Reported measurements

## AgBr (rock salt, Fm-3m, 8 atoms per cell, 298 K)
Experimental results
unit-cell volume: 190.6 Å³, or 23.83 Å³ per atom

## LiCO5N5H6 (P21/c, 72 atoms per cell, 200 K, diffraction)
Experimental results
unit-cell volume: 722.8 Å³, or 10.04 Å³ per atom

## Ni (Fm-3m, 4 atoms per cell, powder, standard reference value, from (222) reflection, X-ray diffraction)
Experimental results
unit-cell volume: 43.76 Å³, or 10.94 Å³ per atom

## K3FeO2 (P41212, 24 atoms per cell, X-ray powder diffraction)
Experimental results
unit-cell volume: 512.1 Å³, or 21.34 Å³ per atom

## Ti2Co (cubic, Fd-3m, 96 atoms per cell, X-ray diffraction)
Experimental results
unit-cell volume: 1438 Å³, or 14.97 Å³ per atom

## BaHo2Te4 (Pnma, Z = 4, single crystal, 153 K, single-crystal X-ray diffraction)
Experimental results
unit-cell volume: 971.7 Å³, or 34.70 Å³ per atom

## KSn6Au4 (Fddd, Z = 8, 293 K, diffraction)
Experimental results
unit-cell volume: 2110 Å³, or 23.98 Å³ per atom

## KBrO3 (R3m, hexagonal axes, Z = 3, diffraction)
Experimental results
unit-cell volume: 254.3 Å³, or 16.95 Å³ per atom

## CsVF4 (Pmmn, 24 atoms per cell, 295 K)
Experimental results
unit-cell volume: 396.5 Å³, or 16.52 Å³ per atom

## CuFe2Ge2 (Pmma, 10 atoms per cell, 295 K, powder X-ray diffraction)
Experimental results
unit-cell volume: 134 Å³, or 13.40 Å³ per atom

## Li2Pd3B (filled β-Mn type, P4332, Z = 4)
Experimental results
unit-cell volume: 308 Å³, or 12.83 Å³ per atom

## CoMnSb (half-Heusler, F-43m, 12 atoms per cell)
Experimental results
unit-cell volume: 202.3 Å³, or 16.86 Å³ per atom

## BaO (NaCl type, Fm-3m, Z = 4, 298 K)
Experimental results
unit-cell volume: 169.9 Å³, or 21.24 Å³ per atom

## LiHo3GeS7 (hexagonal, P63, 24 atoms per cell)
Experimental results
unit-cell volume: 477.5 Å³, or 19.89 Å³ per atom

## MgCO3 (magnesite, R-3c, hexagonal axes, Z = 6, synthetic)
Experimental results
unit-cell volume: 279.1 Å³, or 9.30 Å³ per atom

## NbC (Fm-3m, 8 atoms per cell, X-ray diffraction)
Experimental results
unit-cell volume: 89.13 Å³, or 11.14 Å³ per atom

## C5O5N6 (P212121, Z = 4, 293 K, diffraction)
Experimental results
unit-cell volume: 844.2 Å³, or 13.19 Å³ per atom

## HoB2 (hexagonal, P6/mmm, Z = 1)
Experimental results
unit-cell volume: 35.53 Å³, or 11.84 Å³ per atom

## GaAs (zincblende, F-43m, Z = 4, 300 K)
Experimental results
unit-cell volume: 180.7 Å³, or 22.58 Å³ per atom

## HC5SBrN3Cl (P21/c, 48 atoms per cell, 200 K, diffraction)
Experimental results
unit-cell volume: 740 Å³, or 15.42 Å³ per atom

## Be2SiO4 (phenakite, R-3, hexagonal axes, 126 atoms per cell)
Experimental results
unit-cell volume: 1105 Å³, or 8.77 Å³ per atom

## MnH4C5N2O5 (P21, 34 atoms per cell, 293 K, diffraction)
Experimental results
unit-cell volume: 361 Å³, or 10.62 Å³ per atom

## MgCr2O4 (I41/amd, 28 atoms per cell, 5.7 K, synchrotron X-ray powder diffraction)
Experimental results
unit-cell volume: 288.8 Å³, or 10.31 Å³ per atom

## La5Si4 (Zr5Si4 type, P41212, Z = 4)
Experimental results
unit-cell volume: 997.4 Å³, or 27.71 Å³ per atom